DFT results

PbHSe (P21/c) | r²SCAN+rVV10 | distance to the convex hull 85 meV/atom | E_coh per atom 3.08 eV per atom | density ρ 5.87 g cm⁻³ | energy of formation including the spin-orbit interaction -0.299 eV per atom
VGe (#198) | rSCAN (remark: doubtful: it includes the strain energy of another functional's geometry) | formation enthalpy -0.27 eV per atom
PtCuZn2 (#139) | DFT-r2SCAN | spectral reflectance R(λ) at 450 nm 44 % | spectral reflectance R(λ) at 550 nm 66 % | spectral reflectance R(λ) at 633 nm 75 % | spectral reflectance R(λ) at 650 nm 76 %
GeS2 (#122) | PET-OMat-S (machine-learned potential) | volume per atom 25.6 Å3/atom [experiment: volume 22.88 Å³/atom (diffraction)]
RbCrV2O7(210) (#13), terminated by 2 O, with O beneath, from the bulk band edges | r²SCAN+U | conduction band minimum below the vacuum level 4.93 eV
Zr3S2Se2Te2 (#156), same cell size and shape as Mo3S2Se2Te2 | HSE06+D3(BJ) | density of states within about 0.2 eV of the Fermi energy 0.337 states/eV per atom
Zr4PN2 (#63) | DFT-r2SCAN | volume per atom 15.0 Å3/atom
MgCd4Se5 (I-4), Mg vacancy | r²SCAN+rVV10 with HSE06 band edges (remark: further charges may be stable) | E_ZPL (electron capture, initial charge -1) 0.90 eV | relaxation energy for electron capture in charge state -1 0.48 eV | mean phonon energy ħω for electron capture at q = -1 13 meV | HR factor S, lower limit (e⁻ capture, charge state -1) 36.5 | classical energy barrier to non-radiative electron capture by the defect in charge state -1 0.09 eV | PL band maximum ħω_max for radiative capture of a CBM electron in charge state -1 0.42 eV
SrCo2Ge2 (#139) | PBEsol+U | density of states within about 0.2 eV of the Fermi energy 0.488 states/eV per atom
NbRh2 (P63/mmc) | BEEF-vdW (remark: doubtful: it includes the strain energy of another functional's geometry) | formation enthalpy -0.17 eV per atom
trigonal Ti6O(10-10)/orthorhombic AlGaN2(010) [wurtzite (10-10)] | r²SCAN+rVV10 with HSE06 band edges (remark: this method failed a lab check: a barrier's change between two metals on one substrate) | Schottky barrier height for electrons 1.51 eV | Schottky barrier height for holes 2.87 eV
Cu2Si (#141) | DFT-r2SCAN | NN Cu–Cu separation 2.53 Å | dNN(Cu–Si) 2.53 Å